Simulation summary

Task: estimate the PET-OMAD-S (machine-learned potential) result for β-cristobalite SiO2 (space group I-42d).
Answer: volume 15.3 Å3/atom
In the lab, SiO2 (P3221) shows a volume of 13.03 Å³/atom (diffraction).

Q: What does r²SCAN give for monoclinic ordered In0.25Al0.5Ga0.25P0.75As0.25 (space group Pm)?
A: The E_form is -0.56 eV/atom.

Q: What does r²SCAN give for tetragonal NdRhSi3 (neodymium rhodium silicide) (space group I4mm)?
A: The unscreened free-electron (Drude) plasma energy is 4.33 eV, the lowest of the three principal unscreened plasma energies is 3.86 eV, the lowest plasmon excitation energy is 16.97 eV, the αs (opaque sample) is 43 %, the visible light transmittance of a 10 nm film is 21 % and the width of the hyperbolic region is 0.00 eV.

Task: estimate the r²SCAN result for NbCoNi2 (space group Amm2).
Answer: volume 12.0 Å3/atom

Q: What does HSE06 + spin-orbit coupling give for holes in monoclinic Rb3CoC6N6 (space group P21/c) (remark: The holes are so heavy that they may hop rather than move in bands, which the calculation assumes)?
A: The maximum power factor per unit relaxation time (PF/τ) at 300 K is 1.5 ×10¹⁰ W/(m K² s), the maximum power factor per unit relaxation time (PF/τ) at 600 K is 1.9 ×10¹⁰ W/(m K² s) and the maximum power factor per unit relaxation time (PF/τ) at 900 K is 1.9 ×10¹⁰ W/(m K² s).

Q: What does HSE give for orthorhombic Hg6S5Se (space group C222)?
A: The computed minimum direct band gap is 0.246 eV.

Q: What does r²SCAN give for orthorhombic Nb-Ni-Al compound NbNiAl2 (space group Pmmn)?
A: The electron-phonon coupling constant λ is 0.485 and the electronic MFP λe (T = 300 K) is 2.694 nm.

Task: estimate the r2SCAN+U result for monoclinic Rb8Co3O8 (rubidium cobalt oxide) (space group C2/m).
Answer: effective valence band density of states (300 K) 1.6e+21 per cm³, VB1–VB2 splitting in the spin channel of the VBM 0.00 eV and E_VBM − E_VBM(opposite spin) 0.67 eV

Q: What does r2SCAN+rVV10 give for RuO(NO3)2 (space group Immm)?
A: The ρ is 2.92 g cm⁻³, the E_hull (compound itself excluded from the hull) is 23 meV per atom and the atomization energy per atom is 4.12 eV/atom.

Q: What does r²SCAN give for monoclinic La-Ni-Al compound La4NiAl (space group P21/m)?
A: The size of the Al NMR quadrupolar coupling CQ is 1.90 MHz and the highest NQR transition frequency for Al is 0.569 MHz.

Task: estimate the r²SCAN result for the (11-26) surface of Mg3Rh4Cd (space group R-3m).
Answer: surface energy per unit area 1.76 J/m2

Task: estimate the r²SCAN result for monoclinic TiP4 (titanium phosphide) (space group C2/c).
Answer: elastic stiffness C46 -0.9 GPa

Q: What does GGA-PBEsol give for tetragonal Mo2H (molybdenum hydride) (space group I41/amd) (lattice fixed to that of V2H)?
A: The electrical resistivity at 300 K is 42.1 uOhm cm.

Task: estimate the r2SCAN+rVV10 result for LaNbO4(110) grown on BaZnOS(010).
Answer: ideal work of separation 0.70 J/m2, shortest distance across the interface 2.78 angstrom and interfacial dipole -0.95 eV

Q: What does r²SCAN give for B2 MnNi (space group Pm-3m) (+2% strain applied along the [001] axis)?
A: The density of states within about 0.2 eV of the Fermi energy is 0.484 states/eV per atom, the mean carrier speed at the Fermi energy is 4.443 10⁵ m/s, the spin polarisation near the Fermi level is -33.28 %, the highest spin moment of any atom is 3.864 Bohr magnetons, the strain energy Es is 1.089 meV per atom and the uniaxial stress (+ tensile, − compressive) is 0.893 GPa.

Q: What does HSE give for rhombohedral NpHIBr (space group R3m)?
A: The computed electronic band gap is 3.28 eV.

Task: estimate the r²SCAN result for tetragonal Ti-Pt-Ga compound Ti2PtGa2 (space group P4/mbm).
Answer: resistivity × MFP, worst axis 33.2 ×10⁻¹⁶ Ω m²

Task: estimate the r²SCAN result for orthorhombic Ca2NiSi3 (calcium nickel silicide) (space group Fmmm).
Answer: a-axis resistivity at 300 K 23 uOhm cm, ρ (I ∥ b) at 300 K 65 uOhm cm and ρc(300 K) 19 uOhm cm

Q: What does r²SCAN give for trigonal Hf-Ni-Cu-In compound HfNiCuIn (space group P-3m1)?
A: The elastic stiffness C11 is 237 GPa, the elastic stiffness C12 is 109 GPa, the elastic stiffness C13 is 90.3 GPa, the elastic stiffness C33 is 229 GPa, the elastic stiffness C44 is 61.8 GPa and the elastic stiffness C14 is -15.3 GPa.

Q: What does r²SCAN give for Heusler MnPd2Sb?
A: The net magnetization is 1.11 Bohr magnetons per atom.
When it is measured, the saturation moment per atom is 1.1 μB (powder).

Task: estimate the r²SCAN result for tetragonal Y-Ru-Sn compound Y5Ru2Sn (space group I4/mcm).
Answer: electric field gradient (EFG) Vzz at ruthenium nuclei -6.53 ×10²¹ V/m², η of the EFG at Ru 0.13, size of the Ru NMR quadrupolar coupling CQ 72.7 MHz, highest NQR transition frequency for Ru 21.7 MHz, electric field gradient (EFG) Vzz at tin nuclei -0.79 ×10²¹ V/m² and η of the EFG at Sn 0.00

Task: estimate the r2SCAN+U result for triclinic MnP2O7 (space group P-1).
Answer: net magnetization 0.00 Bohr magnetons per atom

Q: What does r²SCAN give for rhombohedral NaInS2 (sodium indium sulfide) (space group R-3m)?
A: The electron density-of-states effective mass is 0.95 m0, the NC (300 K) is 2.3e+19 per cm³, the energy separation between the two lowest conduction bands is 2.52 eV, the effective mass of a hole (m*h) is 0.96 m0, the hole DOS effective mass is 5.5 m0 and the effective valence band density of states (300 K) is 3.2e+20 per cm³.

Task: estimate the r2SCAN+rVV10 result for P42/mnm TiO2(100) on Fm-3m PbSe(100).
Answer: ideal work of separation 0.320 J/m2, shortest distance across the interface 2.93 angstrom and interfacial dipole 0.470 eV